Simulation summary

CrB-type YSi (Cmcm); r2SCAN meta-GGA; density: 4.47 g/cm3; formation energy with respect to competing phases: -77 meV/atom; cohesive energy of the solid: 5.30 eV per atom; Fermi-level density of states: 0.47 per eV per atom; vs measured: density = 4.5 g/cm³ (Bf)
rhombohedral Cr2O3 (chromic oxide) (R-3c, #167); r2SCAN meta-GGA; computed Eg^dir: 2.62 eV; vs measured: Cr2O3 (corundum, R-3c): smallest direct gap = 3.2 eV (film, 300 K, UV-Vis-IR absorption)
orthorhombic copper hafnium titanium sulfide (CuHfTiS4) (Imma, #74); r2SCAN meta-GGA; stiffness matrix element C11: 139 GPa; stiffness matrix element C12: 56.0 GPa; stiffness matrix element C13: 65.3 GPa; stiffness matrix element C22: 161 GPa; stiffness matrix element C23: 68.8 GPa; stiffness matrix element C33: 131 GPa
trigonal chromium titanium niobium oxide (CrTiNbO6) (P312, #149); r2SCANh; computed Eg^dir: 2.96 eV; density: 5.17 g/cm3; formation energy with respect to competing phases: 44 meV/atom
monoclinic lithium titanium fluoride (LiTiF5) (C2/c, #15), O substitutional on F (O(F)), Wyckoff 4e, x = 0, y = 0.93, z = 0.25; r2SCAN with HSE06 band edges (remark: further charges may be stable); zero-phonon energy for electron capture at a centre of charge 0: 3.72 eV; lattice relaxation energy for electron capture by the 0 charge state: 2.56 eV; mean energy of the phonons coupled to electron capture by a center of charge 0: 54 meV; S (Huang–Rhys, lower bound) for e⁻ capture at q = 0: 47.0; classical electron capture barrier for charge state 0: 0.13 eV
monoclinic C2As2F12N2Te4 (P2_1/c, #14), external pressure of 1 GPa; HSE06+D3; volume: 18.0 Å³ per atom
monoclinic silver uranium vanadium selenide (Ag2UV2Se6) (C2/m, #12); HSE06 hybrid DFT; computed band gap: 0.85 eV
tetragonal Sr-Au-Al compound SrAu4Al4 (I4/m, #87); r2SCAN meta-GGA; reflectance at 450 nm: 58 %; reflectance at 550 nm: 59 %; reflectance at 633 nm: 59 %; reflectance at 650 nm: 58 %
tetragonal MgB2SiN4 (I-42m, #121); r2SCAN meta-GGA; lowest optical phonon frequency at Γ (imaginary shown as negative): 387.6 1/cm; average high-frequency dielectric constant: 4.601; zero-frequency electronic refractive index (directional average): 2.145; ne − no: 0.024
La4Al3Si (Pmm2); r2SCAN meta-GGA; G: 27.0 GPa; E: 68.5 GPa; lateral contraction ratio ν: 0.27; density: 4.79 g/cm3; bulk modulus: 49.0 GPa; AU: 0.95
tetragonal calcium silver bismuth fluoride (CaAgBiF6) (P4_2nm, #102), conduction electrons; r2SCAN + SOC (remark: The electrons are so heavy that they may hop rather than move in bands, which the calculation assumes); Seebeck coefficient at 300 K and a carrier concentration of 1e+18 cm⁻³: -754 uV/K; Seebeck coefficient at 300 K and a carrier concentration of 1e+19 cm⁻³: -555 uV/K; Seebeck coefficient at 300 K and a carrier concentration of 1e+20 cm⁻³: -358 uV/K; Seebeck coefficient at 300 K and a carrier concentration of 1e+21 cm⁻³: -164 uV/K
CaScSb2 (I4/mmm), +3.6% biaxial strain in the (001) plane; HSE06 hybrid DFT; volume: 30.0 Å³ per atom